DFT results

[r2SCAN meta-GGA] SrPdInF [P4/nmm]: ρ = 6.31 g/cm³, E_coh per atom = 4.20 eV atom⁻¹, D(EF) = 0.133 per eV per atom
[r²SCAN+rVV10] RbMn2Cd2P3 [R3m]: volume per atom = 23 Å^3/atom
[DFT (PBE)] ordered In0.5Ga0.5N [P3m1], +1.2% biaxial strain in the (0001) plane: hole conductivity effective mass (directional harmonic mean) = 0.154 m0
[r²SCAN+U] pyrochlore Y2Mn2O7: ρ = 5.45 g/cm³, signed distance to the hull of all other phases (positive above) = -54 meV atom⁻¹
[vdW-DF3-opt2] TlCuSe [P4/nmm]: ρ = 8.49 g/cm³, signed distance to the hull of all other phases (positive above) = 24 meV atom⁻¹
[PBEsol+D3(BJ)] ZnO [F-43m]: volume per atom = 12 Å^3/atom; vs lab value: ZnO (P63mc): volume = 11.90 Å³/atom (293 K, diffraction)
[r2SCAN meta-GGA] D019 WIr3 [P63/mmc]: bulk modulus B0 = 382 GPa
[DFT (PBEsol)] Y6FeTe2 [P-62m]: ΔHf = -0.7 eV atom⁻¹
[PET-OMAD-S (machine-learned potential)] ZrTaNb2N4 [P-6m2]: lowest ω_opt(Γ) (< 0 if imaginary) = 104.7 1/cm
[PBEsol+DMFT at 600 K with a fixed double counting] Co2IrPd2 [I4/mmm], double counting: fixed, kelvin: 600: relative DMFT spectral weight of the magnetic ions at the poorer gap edge (taken as 0 for no gap or a gap set by a wide band) = 0.0 %
[DFT (PBEsol)] cubic perovskite GeTiO3: electron effective mass m* = 0.27 m0
[LAK] α-cristobalite SiO2 [P4_12_12], at 6 GPa: calculated VBM–CBM gap = 6.9 eV; vs lab value: SiO2 (P3221) at ambient pressure: optical gap = 9.65 eV (low-loss EELS onset)
[r2SCAN meta-GGA] Rb [P6_3/mmc]: total magnetic moment per atom = 0.0 μB/atom
[DFT (PBE)] Mn2CrO6 [P42/mnm]: ρ = 5.04 g/cm³, signed distance to the hull of all other phases (positive above) = 8 meV atom⁻¹, E_coh per atom = 5.15 eV atom⁻¹, D(EF) = 0.16 per eV per atom
[r2SCAN meta-GGA] MnBe4Al [F-43m]: ρ = 3.41 g/cm³, signed distance to the hull of all other phases (positive above) = -44 meV atom⁻¹, D(EF) = 0.35 per eV per atom
[r2SCAN meta-GGA] BaCaSi2O6 [P4/mmm]: calculated smallest direct band-gap energy Eg,dir = 3.88 eV
[HSE06 hybrid DFT] Y2SiO4Se [Pbcm]: ΔHf = -3.2 eV atom⁻¹
[DFT (PBE)] Pt3Al2 [Pnma]: total magnetic moment per atom = 0.0 μB/atom
[r²SCAN+rVV10] Li2MgIr2 [I4/mmm]: ΔHf = -0.1 eV atom⁻¹
[DFT (PBEsol)] ScNi [Pm-3m]: ωln = 15.3 meV, λ⟨ω²⟩ = 90 meV²
[HSE (33% exact exchange) defect energies in mass action] Zn-doped GaAs (10^19.7 cm⁻³) grown at 900 °C with an anion share of 0.7 (remark: in holes, at the solubility limit): log₁₀(doping limit/cm⁻³) = 20.21
[HSE06 hybrid DFT] spinel CdSc2Se4: calculated VBM–CBM gap = 1.4 eV
[HSE06 hybrid DFT] BiCoS3 [Pnma]: calculated smallest direct band-gap energy Eg,dir = 1.67 eV
[r2SCAN meta-GGA] TbFe2Si2 (001) surface [I4/mmm], another cut, no spin: E_vac − EF = 2.2 eV
[G0W0@r²SCAN] LuHfNbO6 [Cm]: smallest vertical quasi-particle gap at the G₀W₀ level with an r²SCAN reference = 4.70 eV, offset of the smallest direct gap above the band gap in G0W0 starting from r2SCAN = 0.19 eV
[LAK] HfZr2N3 [I4/mmm] (remark: doubtful: it includes the strain energy of another functional's geometry): ΔHf = -1.8 eV atom⁻¹
[r²SCAN+D4] P4Se2S2 [Cmc21]: ρ = 2.61 g/cm³, signed distance to the hull of all other phases (positive above) = 61 meV atom⁻¹
[PBEsol+DMFT at 600 K with U = 6 eV and a fixed double counting] CaNi3 [R-3m], u: 6.0, double counting: fixed, kelvin: 600: relative DMFT spectral weight of the magnetic ions at the poorer gap edge (taken as 0 for no gap or a gap set by a wide band) = 0.0 %
[DFT (PBEsol)] NiAs-type AuSn, +3% biaxial strain in the (10-10) plane, other dimensions held: calculated VBM–CBM gap = 0.0 eV; vs lab value: unstrained AuSn (B8_1, P63/mmc): band gap = 0 eV (a metal, no gap)
[HSE06 hybrid DFT] vacancy-ordered double perovskite Cs2TiBr6: calculated VBM–CBM gap = 2.7 eV; vs lab value: band gap = 1.8 eV (vacancy-ordered perovskite, direct)
[DFT (PBE)] L12 Fe3Ge: volume per atom = 12 Å^3/atom; vs lab value: Fe3Ge (P63/mmc): volume = 12.21 Å³/atom (diffraction)
[DFT (PBE)] RbFeSiO4 [P63]: volume per atom = 17 Å^3/atom